DFT results

| crystal | space group | case | functional | remark | result | experimental value |
|---|---|---|---|---|---|---|
| trigonal PrCrTeO6(10-10) slab | No. 163 | outermost layer Cr (out of CrTe), subsurface a half-occupied layer of O, a half-occupied layer of O, Te (out of CrTe) and Pr2O4, from the bulk band edges | r2SCAN+U | 4f levels left out | surface EA 2.69 eV | - |
| monoclinic SrNiRuO6(11-1) slab | No. 5 | outermost layer 1.5 O (out of 2 O), subsurface Ru, from the bulk band edges | r2SCAN+U | - | surface EA 5.46 eV | - |
| LiGaSi2O6 clinopyroxene(001) slab | No. 15 | film thickness 7.4 Å | GGA-PBEsol | - | surface EA 4.20 eV | - |
| tetragonal Cs2CaI4(100) slab | No. 139 | film thickness 15.1 Å | r2SCAN+D3(BJ) | - | surface EA 1.50 eV | - |
| monoclinic Gd(SO4)(OH) | No. 14 | (10-1) surface plane, outermost layer O (out of O4H2), subsurface O (out of GdO), S, O, Gd (out of GdO), O, O3H2 (out of O4H2) and O, from the bulk band edges | HSE06 hybrid DFT | - | surface EA 1.45 eV | - |
| monoclinic PdSO4(001) slab | No. 15 | outermost layer a half-occupied layer of Pd, subsurface O, from the bulk band edges | r2SCAN meta-GGA | - | surface EA 5.91 eV | - |
| orthorhombic ordered CaSe0.8S0.2(001) slab | No. 71 | outermost layer a half-occupied layer of CaS, subsurface CaSe, from the bulk band edges | r2SCAN+rVV10 | - | surface EA 2.23 eV | - |
| tetragonal AgZn2AlTe4(110) slab | No. 121 | outermost layer Te, subsurface 2 Zn, from the bulk band edges | r2SCAN+rVV10 | - | surface EA 3.83 eV | - |
| hexagonal Sc2(HPO3)3(10-11) slab | No. 176 | outermost layer H, subsurface O and ScPO2, from the bulk band edges | r2SCAN meta-GGA | - | surface EA 2.40 eV | - |
| Rb2GeB4O9 | P21 | (100) surface, ending in O over O, from the bulk band edges | r2SCAN meta-GGA | - | surface EA 1.04 eV | - |
| tetragonal TaVO5(001) slab | No. 85 | outermost layer O (out of 5 O), subsurface Ta, 4 O (out of 5 O) and 2 V, from the bulk band edges | r2SCAN meta-GGA | - | surface EA 6.93 eV | - |
| α-CoSO4(110) slab | - | outermost layer a half-occupied layer of Co, subsurface O, from the bulk band edges | r2SCAN+U | - | surface EA 3.49 eV | - |
| rhombohedral ZnO(11-20) slab | No. 160 | film thickness 6.4 Å | DFT-LDA | - | surface EA 4.32 eV | ZnO (P63mc): surface electron affinity = 4.38 eV ((11-20) face) |
| Cd3Se2S | Cc | (010) surface, ending in Cd2SeS over Cd2SeS, from the bulk band edges | r2SCAN+rVV10 | - | surface EA 4.95 eV | - |
| orthorhombic BiInO3(110) slab | No. 33 | outermost layer a half-occupied layer of Bi, subsurface a half-occupied layer of O, a half-occupied layer of Bi and 2 O, from the bulk band edges | r2SCAN meta-GGA | - | surface EA 2.18 eV | - |
| Na3InCl6 | P-31c | (0001) surface, ending in Na over 3 Cl, from the bulk band edges | r2SCAN+rVV10 | - | surface EA 4.67 eV | - |
| KLiZnTe2 | C2/m | (100) surface, 6.0 Å film | GGA-PBEsol | - | surface EA 2.33 eV | - |
| orthorhombic CsErSiS4(001) slab | No. 19 | outermost layer Cs, subsurface S, from the bulk band edges | r2SCAN+rVV10 | 4f levels left out | surface EA 0.58 eV | - |
| rhombohedral Li2(BH4)(NH2) | No. 148 | (01-12) surface plane, outermost layer H (out of HN), subsurface a half-occupied layer of H, H, N (out of HN) and LiH4, from the bulk band edges | r2SCAN meta-GGA | - | surface EA 1.37 eV | - |
| orthorhombic Bi2GeO5(110) slab | No. 36 | outermost layer O, subsurface Bi and Ge, from the bulk band edges | r2SCAN meta-GGA | - | surface EA 2.90 eV | - |
| parakeldyshite (Na2ZrSi2O7) | - | (011) surface plane, outermost layer Na, subsurface O, from the bulk band edges | HSE06 hybrid DFT | - | surface EA 0.70 eV | - |
| triclinic C8H7NdO9(011) slab | No. 2 | outermost layer H, subsurface a half-occupied layer of H and O, from the bulk band edges | r2SCAN+rVV10 | 4f levels left out | surface EA 1.82 eV | - |
| rock salt NaH(110) slab | - | outermost layer a half-occupied layer of NaH, subsurface NaH, from the bulk band edges | r2SCAN meta-GGA | - | surface EA 0.22 eV | - |
| antimonselite (Sb2Se3) | - | (201) surface plane, outermost layer Se, subsurface Sb, from the bulk band edges | HSE06 hybrid DFT | - | surface EA 4.09 eV | Sb2Se3 (Pnma): surface electron affinity = 4.15 eV |
| orthorhombic GeP2(010) slab | No. 55 | outermost layer P, subsurface P and P, from the bulk band edges | HSE06 hybrid DFT | - | surface EA 4.05 eV | - |
| MgAg2GeO4 | I-4 | (100) surface, 12.5 Å film | GGA-PBEsol | - | surface EA 5.56 eV | - |
| triclinic Rb2Ni(H2P2O7)2·2H2O(001) slab | No. 2 | outermost layer O, subsurface HO, from the bulk band edges | HSE06 hybrid DFT | - | surface EA 1.86 eV | - |
| HfSn2S6 | - | sheet, biaxial in-plane strain ε = +1.2% | SCAN | - | EA 5.68 eV | - |
| SrGaSbO | P63mc | (11-20) surface, ending in SrGaSbO over SrGaSbO, from the bulk band edges | HSE06 hybrid DFT | - | surface EA 2.36 eV | - |
| cubic Cu2ZnO4(311) slab | No. 227 | outermost layer Cu, subsurface 3 O, from the bulk band edges | r2SCAN meta-GGA | - | surface EA 5.95 eV | - |
| tetragonal Ag4TeO5(001) slab | No. 87 | film thickness 7.8 Å | r2SCAN meta-GGA | - | surface EA 5.26 eV | - |
| tetragonal NdHO(111) slab | No. 129 | outermost layer Nd, subsurface Nd2H4O4, from the bulk band edges | r2SCAN meta-GGA | 4f levels left out | surface EA 1.72 eV | - |